r²SCAN gives the 121Sb Mössbauer spectrum of La2Pd4GeSb3 in P-4m2 a mean isomer shift δ with respect to InSb of 1.44 mm/s.
r²SCAN predicts that the (10-10) surface of Pr3NbO4Cl6 in P63/m (ending in Cl over Cl) (remark: 4f levels left out) has a filled surface-state position with respect to the VB maximum of 0.30 eV and a direction-averaged surface stress (tensile positive) of 0.4 N/m.
r²SCAN predicts that Y3PO3 in C2/m has an electric field gradient Vzz at P of 0.95 ×10²¹ V/m² and a P quadrupolar asymmetry parameter ηQ of 0.40.
r²SCAN gives B₁₄Co₈₁W₅ glass (remark: a learned potential made the glass) a density of 9.37 g/cm3.
mBJ gives chalcopyrite CuAlS₂ a calculated band gap of 2.53 eV. Measurements on it find a band gap of 3.49 eV (300 K, optical).
r²SCAN gives Cu1 In8 Mg2 in P4/mmm a Fermi-level density of states of 0.39 per eV per atom.
PBEsol predicts that fcc Ir in Fm-3m has a mean density of states in a window of roughly ±0.2 eV centred on EF of 0.899 states/eV per atom, an average electron speed at the Fermi level of 8.015 10⁵ m/s, a G_VRH of 243.2 GPa, a Hill-averaged Young's modulus of 604.4 GPa, a C11 of 646.5 GPa and a C12 of 263.9 GPa. In experiments on Ir (Fm-3m), the shear modulus is 208.88 GPa (A1 (fcc)), the Young's modulus is 528 GPa (fcc), the C11 is 580 GPa (single crystal, 300 K) and the C12 is 242 GPa (single crystal, 300 K).
r²SCAN gives Ir1 Li4 O6 Zr1 in C2 a magnetic moment per atom of 0.00 μ_B/atom.
G0W0 from r2SCAN gives Ga2GeSe in P-4m2 an electron Fermi-surface complexity factor from one-shot GW of 1, a smallest principal electron effective mass (G₀W₀) of 0.09 m0, an electron effective mass m* from one-shot GW along the axis of largest mass of 0.19 m0, an assured electron complexity factor (G0W0) of 1 and an assured electron DOS mass mde from one-shot GW of 0.10 m0.
PET-MAD-S 1.6 (machine-learned potential) predicts that Ge1 Rh2 Si1 Sr1 in P4/nmm (remark: without LO-TO splitting) has a highest-frequency Γ mode without LO–TO splitting of 346 cm-1.
r²SCAN gives Y12Pd6Al in Im-3 a L* of 78, a CIELAB a* of 3, a b* coordinate in CIELAB colour space of 1 and a C*ab of 3.
r2SCAN+rVV10 with HSE06 band edges predicts that hexagonal WSe₂(0001) on palmierite-type Ba₃V₂O₈(0001) has a VBO (WSe₂ relative to Ba₃V₂O₈) of 0.70 eV and a CBO (WSe₂ relative to Ba₃V₂O₈) of -3.23 eV.
r²SCAN gives Cu2 In3 La2 in C2/m a plasma frequency of 3.04 eV, a r.m.s. Fermi speed of 3.88 ×10⁵ m/s, a product of resistivity and mean free path of 22.8 ×10⁻¹⁶ Ω m², a plasma frequency along the direction where it is lowest of 2.77 eV, a ħω_p (max) of 3.22 eV and a resistivity–mean free path product along the best axis of 21.0 ×10⁻¹⁶ Ω m².
r2SCAN with HSE06 band edges gives Sc vacancy in CuScHfS4 in Imma (remark: further charges may be stable) a (+/3-) CTL above the VBM of 0.26 eV and a (+/3-) CTL below the CBM of 0.65 eV.
r2SCAN+rVV10 gives CaZnSb2 in Pnma a calculated band gap of 0.00 eV.
HSE06 gives La4PAsBiSb in P2/m a calculated band gap of 0.00 eV.